Crystal & Symmetry & Case & Functional & Volume [Å³ per atom] & observed \\
\hline
Ga$_4$AgCu$_3$Pt$_8$ & No. 71 & at 2.5 GPa & GGA-PBEsol & 14.0 & - \\
AlPtWRu & No. 216 & - & r²SCAN & 14.8 & - \\
Ni$_6$CoFeB$_4$ & No. 38 & - & PET-OMat-S (machine-learned potential) & 8.7 & - \\
LaCuGaAl & R3m & - & r²SCAN & 21.1 & - \\
Zn$_2$Cd$_3$Se$_3$STe & No. 8 & - & HSE & 26.8 & - \\
CuTl$_3$Te$_2$Se$_6$ & No. 12 & - & r2SCAN+rVV10 & 26.1 & - \\
AlTa$_2$C & No. 160 & - & HSE & 14.3 & - \\
Ca2BeP2 & Cmc21 & - & r²SCAN & 21.2 & - \\
Rb$_3$AsS$_3$ & No. 198 & - & r2SCAN+rVV10 & 32.4 & - \\
Mg2Cd3S4Se & Imm2 & - & r2SCAN-L & 24.9 & - \\
BiIn & No. 187 & - & GGA-PBEsol & 28.6 & BiIn (P4/nmm): volume 29.88 Å³/atom (diffraction) \\
ZrHfSb & No. 15 & - & MACE-MPA-0 (machine-learned potential) & 22.3 & - \\
Mn2In2O7 & Fd-3m & - & r2SCAN+U & 10.5 & - \\
MoP$_2$ & No. 36 & - & r²SCAN & 14.8 & - \\
GaSeI & No. 29 & - & r2SCAN+rVV10 & 31.9 & - \\
CrTl$_2$LiF$_6$ & No. 225 & - & r2SCAN+U & 13.8 & - \\
MnNaRbI$_4$ & No. 11 & - & r2SCAN+U+rVV10 & 40.0 & - \\
W$_3$Te$_4$ & No. 148 & - & GGA-PBEsol & 24.9 & - \\
W$_2$TeSe$_3$ & No. 156 & - & r2SCAN+rVV10 & 21.8 & - \\
elpasolite BiKCs$_2$F$_6$ & - & - & r²SCAN & 22.1 & volume 21.83 Å³/atom (diffraction) \\
C2H5O3Re & P21/c & - & r2SCAN+D3(BJ) & 10.6 & volume 11.16 Å³/atom (150 K, diffraction) \\
SnRaLiNaSe$_4$ & No. 82 & - & PET-MAD-S 1.6 (machine-learned potential) & 29.9 & - \\
FeSiO$_3$ & No. 15 & - & r2SCAN+U & 11.2 & FeSiO3 (Pbca): volume 10.94 Å³/atom (diffraction) \\
YbKBr$_3$ & No. 221 & +1.5% biaxial strain in the (111) plane & GGA-PBEsol & 34.6 & - \\
NbWSe5 & P21/m & +1.6% biaxial strain in the (100) plane & GFN1-xTB (tight binding) & 18.8 & - \\
K3MnO4 & P213 & - & r2SCAN+U & 17.3 & - \\
AuBa$_5$As & No. 11 & - & r2SCAN+rVV10 & 49.1 & - \\
InSiTe$_2$S & No. 5 & - & HSE06+D3(BJ) & 26.4 & - \\
CoLaSiN & No. 129 & - & r²SCAN & 15.1 & - \\
CaAuBi & R3m & - & r2SCAN+rVV10 & 27.0 & CaAuBi (F-43m): volume 26.80 Å³/atom (diffraction) \\
Pt$_2$LaSrP$_2$ & No. 164 & - & r²SCAN & 21.6 & - \\
AuZnCsTe$_2$ & No. 67 & - & HSE & 36.0 & - \\